Task: estimate the r²SCAN result for monoclinic lanthanum titanium oxide (La2Ti3O9) in C2/m, no. 12.
Answer: stiffness matrix element C44 88.8 GPa, stiffness matrix element C55 88.5 GPa, stiffness matrix element C66 114 GPa, stiffness matrix element C15 2.2 GPa, stiffness matrix element C25 1.7 GPa and stiffness matrix element C35 -0.8 GPa

Task: estimate the r²SCAN result for La3Ag2Al in P4/mmm (remark: metallic, and in good metals electrons carry most of the heat).
Answer: ratio of bulk to shear moduli (K/G) 2.59, longitudinal speed of sound 3.48 km s⁻¹, transverse sound velocity 1.76 km s⁻¹, average elastic wave velocity vm 1.97 km s⁻¹, θD 194 K and minimum lattice thermal conductivity 0.42 W/m-K

Q: What does r²SCAN give for α-niobium hemicarbide in Pnma, no. 62?
A: The ħω_p is 2.2 eV, the rms Fermi velocity √⟨v_F²⟩ is 0.37 ×10⁶ m/s, the logarithmic average phonon frequency ω_log is 26 meV, the coupling-weighted RMS phonon energy is 36 meV, the λ⟨ω²⟩ is 230 meV² and the phonon energy ħω where cumulative λ(ω) reaches λ/2 is 24 meV.

Task: estimate the r²SCAN result for tetragonal intermetallic LaYCu4Sn4 in P4mm, no. 99.
Answer: formation energy from the elements -0.43 eV/atom

Q: What does r2SCAN+rVV10 give for a rhombohedral Sr3P2O8(01-12)/cubic ZnS(110) junction?
A: The W_sep is 1.05 J m⁻², the minimum distance across the interface d_min is 2.04 Å and the dipole potential step across the interface is -1.99 eV.

Q: What does SCAN+rVV10 give for monoclinic PbSi3O8 in P2/m, no. 10?
A: The calculated min. direct gap is 1.679 eV.

Q: What does r2SCAN+rVV10 give for monoclinic Al(NH3)2F3 in C2/m, no. 12?
A: The mean Bader charge on aluminum atoms is 2.61 e, the mean Bader charge on nitrogen atoms is -1.31 e, the mean Bader charge on hydrogen atoms is 0.45 e and the mean Bader charge on fluorine atoms is -0.89 e.

Q: What does derived from displacements and Berry phases for the dielectric response (r2SCAN+U) give for Mn6Ti5Ge7O30 in P-1?
A: The frequency of the softest polar mode is 94 cm⁻¹.

Task: estimate the r2SCAN+SOC result for monoclinic Ag3SiP7 in P21/m, no. 11 (remark: The undoped crystal's own electrons and holes change the coefficient by 10 μV/K or more up to 10¹⁸ per cm³ at 600 K and up to 10¹⁹ at 900 K, and the second set's often at heavier doping and lower temperature too. Those values hang on the gap, and on giving electrons and holes the same relaxation time. r2SCAN usually makes a gap too narrow. HSE06 gives these bands a gap of 0.96 eV).
Answer: intrinsic Seebeck coefficient at 300 K with DOS scattering -525 μV/K, intrinsic Seebeck coefficient at 600 K with DOS scattering -196 μV/K and intrinsic Seebeck coefficient at 900 K with DOS scattering -94 μV/K

Task: estimate the r2SCAN with HSE06 band edges result for interstitial Mg in dolomite CaMg(CO3)2 in R-3 (remark: further charges may be stable).
Answer: zero-phonon line energy E_ZPL for capture of an electron by the defect with charge +2 3.66 eV, Franck–Condon shift for electron capture at charge +2 2.18 eV, average phonon energy ⟨ħω⟩ for electron trapping at a defect of charge +2 71 meV, Huang–Rhys factor (lower bound) for electron capture in the +2 charge state 30.6, classical barrier for nonradiative electron capture in the +2 charge state 0.25 eV and emission peak energy for radiative electron capture in charge state +2 1.49 eV

Q: What does HSE06+SOC give for holes in sillenite-type Bi12GeO20?
A: The maximum PF/τ at 300 K is 11 ×10¹⁰ W/(m K² s), the maximum PF/τ at 600 K is 22 ×10¹⁰ W/(m K² s) and the maximum PF/τ at 900 K is 28 ×10¹⁰ W/(m K² s).

Task: estimate the rVV10 result for rhombohedral NbSeSH in R3m, no. 160 ((1+1) SL).
Answer: C33 52.77 GPa, C44 13.71 GPa, highest zone-center phonon frequency of the computed cell 1258 cm⁻¹ and Voigt-Reuss-Hill Poisson ratio ν_VRH 0.250

Q: What does r²SCAN give for tetragonal intermetallic Ba2AuZn3Ga4 in P-4m2, no. 115?
A: The bulk modulus K is 55 GPa.

Q: What does r2SCAN+SOC give for monoclinic scandium tin selenide (Sc2SnSe4) in C2/m, no. 12?
A: The spin splitting of the valence band is 0.00 meV, the spin-splitting coefficient αVB is 0.00 eV Å, the spin splitting of the conduction band is 0.00 meV and the spin-splitting strength α in the conduction band is 0.00 eV Å.

Task: estimate the r²SCAN result for TiSi2-type RuAl2.
Answer: electron density-of-states effective mass 2.3 m_e, conduction band effective density of states Nc at 300 K 8.9e+19 per cm³, energy offset of the second conduction band from the first 0.66 eV, effective mass of holes 0.23 m_e, effective hole mass for density of states calculations 0.26 m_e and effective DOS Nv (T = 300 K) 3.3e+18 per cm³

Task: estimate the HSE06 result for trigonal potassium copper zirconium chloride (KCuZrCl6) in P-31c, no. 163.
Answer: calculated direct band gap 2.64 eV and calculated Eg (with SOC) 2.61 eV

Q: What does r2SCAN+rVV10 give for orthorhombic Ca5Te4S in Immm, no. 71?
A: The shortest Ca–S distance is 2.93 Å and the shortest Ca–Te distance is 3.09 Å.

Task: estimate the r2SCAN+rVV10 result for monoclinic strontium silver manganese telluride (SrAgMnTe3) in P21/m, no. 11.
Answer: mean Bader charge on silver atoms 0.03 e, mean Bader charge on strontium atoms 1.46 e, mean Bader charge on manganese atoms 0.99 e and mean Bader charge on tellurium atoms -0.83 e

Task: estimate the HSE06 result for Au5Sn in P2/m (remark: doubtful).
Answer: volume 18.4 A^3/atom
Measurements on Au5Sn (R32) find a volume of 17.88 Å³/atom (diffraction).

Task: estimate the r2SCAN+rVV10 result for I-42m Cu2CdSnTe4(101) on P21/m V2O5(001).
Answer: W_sep 0.60 J m⁻², minimum distance across the interface d_min 2.10 Å and dipole potential step across the interface -2.17 eV

Q: What does r²SCAN give for monoclinic intermetallic Y2PdGa in P21/m, no. 11?
A: The near-Fermi-level density of states (DOS, window half-width ≈ 0.4 eV) is 0.614 states/eV per atom.

Task: estimate the r²SCAN result for Nb3Rh2Ir3 in Immm.
Answer: electric field gradient Vzz at Rh -1.31 ×10²¹ V/m²

Task: estimate the r2SCAN+D3(BJ) result for monoclinic P3AsS6 in P21/m, no. 11.
Answer: effective mass of electrons 0.30 m_e

Q: What does r2SCAN+rVV10 give for orthorhombic Rb2TiTeSe2 in Cmcm, no. 63?
A: The electric field gradient Vzz at Rb is 3.43 ×10²¹ V/m², the Rb-site field-gradient asymmetry parameter is 0.72, the Rb NQCC (absolute value) is 11.1 MHz, the max. NQR freq. (Rb) is 6.00 MHz, the electric field gradient Vzz at Ti is 2.46 ×10²¹ V/m² and the Ti-site field-gradient asymmetry parameter is 0.67.

Q: What does CHGNet 0.3.0 (machine-learned potential) give for trigonal gallium indium arsenide (GaIn3As4) in P-3m1, no. 164 (+1.5% shear, axes [1-100] and [0001]) (remark: without LO-TO splitting)?
A: The highest phonon wavenumber at q = 0 (without LO–TO splitting) is 124 cm⁻¹.

Task: estimate the r²SCAN result for tetragonal Ca2Cu4GeP3 in P-4m2, no. 115.
Answer: partial DOS of Ca 3d states at EF per eV and Ca atom 0.16, partial DOS of Cu 3d states at EF per eV and Cu atom 0.18, partial DOS of Ge 4s states at EF per eV and Ge atom 0.11, partial DOS of Ge 4p states at EF per eV and Ge atom 0.39 and partial DOS of P 3p states at EF per eV and P atom 0.42

Task: estimate the r2SCAN+rVV10 with HSE06 band edges result for triclinic Fe3Al2Si3(001) grown on rhombohedral Al2O3(0001).
Answer: valence band offset of Fe3Al2Si3 with respect to Al2O3 4.11 eV and conduction band offset of Fe3Al2Si3 with respect to Al2O3 -3.08 eV

Q: What does HSE06+SOC give for n-type carriers in tetragonal silver aluminum tin telluride (AgAlSnTe4) in I-4, no. 82?
A: The Seebeck coefficient (1e+18 cm⁻³ doping, 600 K) is -470 μV/K, the Seebeck coefficient (1e+19 cm⁻³ doping, 600 K) is -276 μV/K, the Seebeck coefficient (1e+20 cm⁻³ doping, 600 K) is -118 μV/K and the Seebeck coefficient (1e+21 cm⁻³ doping, 600 K) is -69 μV/K.

Q: What does r²SCAN give for the (10-10) surface of MnCu4In in P63mc (ending in MnCuIn over 2 Cu)?
A: The specific surface energy is 1.42 J m⁻².

Q: What does MS2 give for cubic copper indium fluoride (CuInF4) in P-43m, no. 215 (under 4 GPa)?
A: The volume is 15.8 A^3/atom.

Task: estimate the r²SCAN result for the (001) surface of Zr3Cu4Si4 in Immm (ending in half a plane of Zr over ZrSi2).
Answer: WF 3.26 eV

Q: What does r2SCAN+rVV10 give for P4/nmm NdOBr(001) on Amm2 BaTiO3(100)?
A: The W_sep is 0.506 J m⁻², the minimum distance across the interface d_min is 2.86 Å and the dipole potential step across the interface is -0.869 eV.